Calculations on electrons in 2H-MoSeS (P63mc) with r²SCAN + spin-orbit coupling (remark: The undoped crystal's own electrons and holes change the coefficient by 10 μV/K or more up to 10¹⁸ per cm³ at 900 K, and the second set's often at heavier doping and lower temperature too. Those values hang on the gap, and on giving electrons and holes the same relaxation time. r2SCAN usually makes a gap too narrow. HSE06 gives these bands a gap of 1.35 eV) yield a thermopower at 900 K for a doping level of 1e+18 cm⁻³ of -492 uV/K, a thermopower at 900 K for a doping level of 1e+19 cm⁻³ of -562 uV/K, a thermopower at 900 K for a doping level of 1e+20 cm⁻³ of -370 uV/K and a thermopower at 900 K for a doping level of 1e+21 cm⁻³ of -183 uV/K. With r2SCAN, we obtain for hexagonal LaNbGe3 (P63/mmc, hexagonal) a shear modulus μ of 67.8 GPa, an elastic modulus (E) of 168 GPa, a Poisson's ratio ν of 0.24, a calculated density of 7.18 g/cm^3, a bulk modulus −V(∂P/∂V) of 108 GPa and a universal elastic anisotropy (AU) of 0.01. Calculations on cubic Mg6Cu16Si7 (Fm-3m, cubic) with r2SCAN yield a 3d-projected electron count per Cu site in the occupied bands of 9.8, an occupied Cu 3d band center relative to the Fermi level of -3.95 eV, a 3p-projected electron count per Si site in the occupied bands of 3.8 and an occupied Si 3p band center relative to the Fermi level of -4.28 eV. Calculations on holes in tetragonal TlInTe2 (I4/mcm) with r²SCAN + spin-orbit coupling (remark: The undoped crystal's own electrons and holes change the coefficient by 10 μV/K or more up to 10¹⁸ per cm³ at 600 K and up to 10¹⁹ at 900 K, and the second set's often at heavier doping and lower temperature too. Those values hang on the gap, and on giving electrons and holes the same relaxation time. r2SCAN usually makes a gap too narrow. HSE06 gives these bands a gap of 0.84 eV) yield a thermopower at 900 K for a doping level of 1e+18 cm⁻³ of 7 uV/K, a thermopower at 900 K for a doping level of 1e+19 cm⁻³ of 336 uV/K, a thermopower at 900 K for a doping level of 1e+20 cm⁻³ of 184 uV/K and a thermopower at 900 K for a doping level of 1e+21 cm⁻³ of 87 uV/K. With revPBE+D3, we obtain for zinc-blende MnS (remark: D3 may have made this false) a highest vibrational frequency at Γ including longitudinal-transverse optical splitting of 349 1/cm and a LO phonon frequency at Γ of 349 1/cm. With r2SCAN, we obtain for orthorhombic CsInSiO4 (Imm2, orthorhombic) an electric field gradient (EFG) Vzz at indium nuclei of -7.17 ×10²¹ V/m², an indium electric field gradient (EFG) asymmetry parameter of 0.26, a modulus of the indium nuclear quadrupole coupling e²Qq/h of 134 MHz, a highest pure quadrupole resonance frequency of indium of 22.2 MHz, an electric field gradient (EFG) Vzz at silicon nuclei of 2.28 ×10²¹ V/m² and a silicon electric field gradient (EFG) asymmetry parameter of 0.25. Calculations on hexagonal WC (P-6m2, hexagonal) (+0.8% [0001] uniaxial strain) with r2SCAN yield a volume of 10.5 A^3/atom. Experiment gives unstrained WC (P-6m2) a volume of 10.38 Å³/atom (300 K, diffraction). Calculations on the I4/mcm Fe2B(101)/P-3m1 La2O2Se(01-11) interface with r²SCAN+rVV10 with HSE06 band edges (remark: this method failed a lab check: a barrier's change between two metals on one substrate) yield an electron barrier height of 1.29 eV and a hole barrier height of 1.97 eV. With PBEsol, we obtain for InAl3N3Sb (Pm) a formation energy from the elements of -0.53 eV atom⁻¹. Calculations on orthorhombic NpI3 (Cmcm, orthorhombic) with r²SCAN+rVV10 yield an a-axis hole effective mass of 0.88 m_0 and a hole mass along the b-axis of 7.0 m_0. Calculations on orthorhombic Ge3S2Se (Immm, orthorhombic) with r2SCAN yield a calculated density of 4.877 g/cm^3, a mean nearest-neighbor separation of 2.707 Å, an a-axis length of 3.867 Å, a unit-cell parameter b of 5.479 Å, a cell parameter along the c axis of 11.60 Å and a ⟨dNN⟩ (Ge site, 6-fold coordination) of 2.737 Å. With r2SCAN, we obtain for monoclinic Ca6AsP2N (P21/c, monoclinic) a 4s-projected electron count per As site in the occupied bands of 1.8, an occupied As 4s band center relative to the valence band maximum of -9.18 eV, a 4p-projected electron count per As site in the occupied bands of 5.0, an occupied As 4p band center relative to the valence band maximum of -0.94 eV, a 3p-projected electron count per P site in the occupied bands of 4.9 and an occupied P 3p band center relative to the valence band maximum of -1.25 eV.